| Compound | Space group | Case | experiment | Functional | Calculated energy band gap [eV] |
|---|---|---|---|---|---|
| YSc4S6 | Cmcm | - | - | r2SCAN | 0.00 |
| Ba2YAlS5 | Cmc2_1 | - | - | HSE06 | 3.02 |
| Mg2In3CrS8 | R-3m | - | - | HSE06 | 2.58 |
| CsAuSnTe3 | C2/m | - | - | HSE06 | 0.74 |
| Cs2LiSbCl6 | Fm-3m | - | - | PBEsol | 2.84 |
| zinc peroxide | Pa-3 | - | ZnO2 (Pa-3): band gap = 4.6 eV (nanostructure, optical absorption) | DD-PBE0 | 5.01 |
| Mn4ScN5 | R-3m | - | - | r2SCAN | 0.00 |
| In2AlBi3 | I-4m2 | - | - | r2SCAN+rVV10 | 0.00 |
| Ni2CuAuZn4 | R-3m | - | - | r2SCAN | 0.00 |
| LiBa2CuSb2 | P-6m2 | - | - | PBE0-1/3 | 1.89 |
| (100)-oriented SrLaCo surface | Cmcm | d_slab = 3.9 Å | - | HSE06 | 0.00 |
| Ra2LuCmO6 | Fm-3m | - | - | HSE06 | 0.00 |
| BaLaCuS3 | Cmcm | - | - | HSE06 | 2.25 |
| cadmium metastannate | R3c | - | CdSnO3 (Pnma): band gap = 3.0 eV (powder) | HSE06 | 2.46 |
| Ruddlesden-Popper K3Zn2F7 | - | - | - | PBEsol | 3.99 |
| La10GaSi5 | C2 | - | - | r2SCAN | 0.00 |